First-principles data

LuRh2Ge2 (I4/mmm) | r²SCAN | volume per atom 17.0 Å³/atom
KCu2S2 (Pnma) | r²SCAN+rVV10, for the best-conducting or the mean polarisation | first plasmon energy E_p (best-conducting or mean polarisation) 1.83 eV
Li8PbO6 (R-3) | PBEsol | lowest ω_opt(Γ) (< 0 if imaginary) 173.3 cm⁻¹ | lattice thermal conductivity (κ_xx + κ_yy + κ_zz)/3 at room temperature 3.624 W/(m K) | lattice thermal conductivity perpendicular to the c axis at room temperature 3.550 W/(m K) | c-axis lattice thermal conductivity at room temperature 3.773 W/(m K) | directionally averaged lattice thermal conductivity at room temperature without isotope scattering 3.629 W/(m K)
Sr3SnTe4 (Fmm2) | r²SCAN+rVV10 with independent particles and HSE06's gap, where absorption reaches 1 per μm (remark: by direct transitions alone, 0.04 eV above the indirect gap) | optical absorption edge taken at α = 1 μm⁻¹ 1.68 eV
BaSi2O5 (Pmn21) | r²SCAN | crystallographic density D_x 3.74 g/cc | energy relative to the most stable decomposition products -6 meV atom⁻¹ | E_coh per atom 6.37 eV/atom [lab value: BaSi2O5 (phase not stated): density 3.7 g/cm³ (orthorhombic)]
LaHgCd (P63/mmc) | r²SCAN+rVV10 | formation enthalpy -0.53 eV/atom
ordered Sc0.25Ga0.5Al0.25N (P-4m2) | PBE | reciprocal of the direction-averaged inverse hole effective mass 0.911 m0
IrPtO4 (P-421m) | SevenNet-0 (machine-learned potential) | volume per atom 11.2 Å³/atom
hexagonal InN, +2.4% biaxial strain in the (0001) plane | PBEsol | volume per atom 15.8 Å³/atom [lab value: unstrained InN (P63mc): volume 15.39 Å³/atom (diffraction)]
Cu3Au-type TiZn3 | PBEsol | volume per atom 14.3 Å³/atom [lab value: volume 15.20 Å³/atom (diffraction)]
rock-salt BaO (Fm-3m), at 6 GPa | PBEsol (remark: doubtful) | average linear thermal expansion coefficient at room temperature 7.136 ppm/K | thermodynamic Grüneisen parameter γ_th at room temperature 1.124 [lab value: BaO (NaCl type, Fm-3m): linear thermal expansion coefficient 12.8 10⁻⁶/K (mean coefficient on heating, labelled alpha-1000); BaO (rock salt, Fm-3m) at ambient pressure: Grüneisen parameter 1.598 (296 K)]
Cs2KRhF6 (Fm-3m) | HSE06 | theoretical direct band gap 4.69 eV
InBNSb (R3m) | MACE-MPA-0 (machine-learned potential) | lowest ω_opt(Γ) (< 0 if imaginary) 65.16 cm⁻¹
AgHg2SbBr2 (I-42d) | r²SCAN | formation enthalpy -0.29 eV/atom
Co8VS8 (Fm-3m) | PBEsol | magnetization M 0.00 μB per atom
TlBiTe2 (C2/m) | PET-OMAD-S (machine-learned potential) | bulk elastic modulus 32 GPa